{"formula": "TiAlO3", "sg": "Pnma", "case": "+3% uniaxial strain along [010], other dimensions held", "xc": "DFT (r2SCAN)", "DOS near E_F (about ±0.4 eV) [states/eV per atom]": 0.253, "spin polarization near the Fermi level [%]": 99.92, "maximum site-projected spin moment [μ_B]": 0.927, "E(ε) − E(0) [meV per atom]": 6.733, "uniaxial stress (+ tensile, − compressive) [GPa]": 7.941}
{"formula": "tetragonal IrNi₁₂Ga₃", "sg": "P4/mmm", "xc": "SevenNet-0 (machine-learned potential)", "E_f [eV/atom]": -0.22}
{"formula": "tetragonal Sc₂GaGe₂", "sg": "P4/mbm", "xc": "DFT (r2SCAN)", "worst-axis ρ_0λ [×10⁻¹⁶ Ω m²]": 18.3}
{"formula": "Y2CSe", "sg": "R-3m", "case": "at 600 K", "xc": "DFT (r2SCAN)", "κ_ph [W/m·K]": 4.5, "κ_L (isotopically pure) [W/m·K]": 4.5, "lattice contribution to the thermal conductivity with 100 nm grains [W/m·K]": 3.7, "lattice thermal diffusivity α_L [mm²/s]": 2.2, "isochoric heat capacity per unit volume [MJ/(m³ K)]": 1.99, "heat-capacity-weighted anharmonic phonon linewidth as a percentage of frequency": 3.8}
{"formula": "monoclinic Na₂ThPuN₄", "sg": "P2/m", "xc": "hybrid DFT (HSE06)", "calculated band gap E_g [eV]": 1.40}
{"formula": "orthorhombic BaSi₂O₂N₂", "sg": "Pbcn", "case": "C substituting for N", "xc": "r²SCAN with HSE06 band edges", "ε(0/+) − E_v [eV]": 0.74, "E_c − ε(0/+) [eV]": 3.69, "ε(−/0) − E_v [eV]": 2.27, "E_c − ε(−/0) [eV]": 2.16}
{"formula": "triclinic C₂₆H₂₀N₆", "sg": "P-1", "xc": "r²SCAN+rVV10 shifted to the HSE06 gap", "calculated onset–gap separation (E_onset − E_gap) [eV]": 0.03, "direct-transition absorption onset at α = 10 × 10⁴ cm⁻¹ [eV]": 1.94, "coefficient of direct absorption for 589 nm light [per μm]": 2.8, "η_max of an ideal 0.5 μm thick solar cell (direct transitions only) [%]": 18.2}
{"formula": "monoclinic Cu₄Zn₈Sn", "sg": "C2/m", "case": "neutral Cu on the Zn site (10-fold site), 26-atom simulation cell", "xc": "DFT (PBEsol)", "DOS near E_F (about ±0.4 eV) [states/eV per atom]": 0.294}
{"formula": "trigonal Ge₂Bi₂S₅", "sg": "P-3m1", "case": "+1.2% (0001) biaxial strain", "xc": "GLLB-SC", "calculated lowest direct band-gap energy E_dir [eV]": 1.139}
{"formula": "hexagonal MgMoN₂", "sg": "P6₃/mmc", "xc": "DFT (r2SCAN)", "mass per unit volume [g/cc]": 6.38, "decomposition energy (negative if stable) [meV per atom]": -217, "energy of cohesion [eV/atom]": 5.30}
{"formula": "cubic Ca₃BiN(100)/rhombohedral AlF₃(01-12) interface, coincidence cell 3", "xc": "r²SCAN+rVV10", "work of separation [J m-2]": 1.51, "minimum atom–atom distance between film and substrate [Å]": 1.83, "interfacial dipole shift [eV]": -2.57}
{"formula": "monoclinic Ca₂Ni₂In", "sg": "C2/c", "xc": "DFT (r2SCAN)", "remark": "metallic, and in good metals electrons carry most of the heat", "B/G": 2.19, "longitudinal wave speed c_L [km s⁻¹]": 4.44, "shear wave velocity [km s⁻¹]": 2.36, "Debye-averaged speed of sound [km s⁻¹]": 2.64, "Debye temperature θ_D [K]": 286, "minimum lattice thermal conductivity [W/m·K]": 0.67}
{"formula": "orthorhombic AgCuS", "sg": "Fddd", "xc": "r²SCAN shifted to the HSE06 gap", "calculated onset–gap separation (E_onset − E_gap) [eV]": 0.94, "direct-transition absorption onset at α = 10 × 10⁴ cm⁻¹ [eV]": 2.64, "coefficient of direct absorption for 589 nm light [per μm]": 1.6, "η_max of an ideal 0.5 μm thick solar cell (direct transitions only) [%]": 9.6}
{"formula": "tetragonal Lu₂Ag₂Sn", "sg": "P4/mbm", "case": "(210) facet", "xc": "DFT (r2SCAN)", "E_surf [J m-2]": 1.11}
{"formula": "GaNbO4", "sg": "C2/m", "xc": "PET-OMAD-S+D3(BJ) (machine-learned potential)", "average volume per atom [Å³/atom]": 12.3, "measured": "GaNbO4 (C2): volume 12.59 Å³/atom (diffraction)"}
{"formula": "Ba3In2Ge3", "sg": "Cmcm", "xc": "DFT (r2SCAN)", "electric field gradient V_zz at In [×10²¹ V/m²]": 3.98, "In-site field-gradient asymmetry parameter": 0.32, "magnitude of the In quadrupole coupling constant [MHz]": 74.3, "highest nuclear quadrupole resonance frequency of indium [MHz]": 12.3}